| crystal | space group | case | theory | cell volume per atom [Å^3/atom] | experiment |
|---|---|---|---|---|---|
| alpha-Si2U | - | - | HSE06 hybrid DFT | 17.5 | volume = 18.14 Å³/atom (diffraction) |
| Al3CoRh2 | P4/mmm, no. 123 | - | MS0 | 12.6 | - |
| Cl4RbRe | Cmcm, no. 63 | - | r2SCAN+rVV10 | 25.7 | - |
| half-Heusler ErPdSb | - | - | HSEsol | 22.3 | - |
| Sr2Au3SnGe4 | P-4m2 | - | r2SCAN meta-GGA | 22.5 | - |
| I4KLa | P4/mmm, no. 123 | - | HSE06 hybrid DFT | 43.7 | - |
| TiZn17Zr | R3m, no. 160 | - | r2SCAN meta-GGA | 14.6 | - |
| Ti2V6Zr | C2/m, no. 12 | P = 10 GPa | SevenNet-l3i5 (machine-learned potential) | 14.3 | - |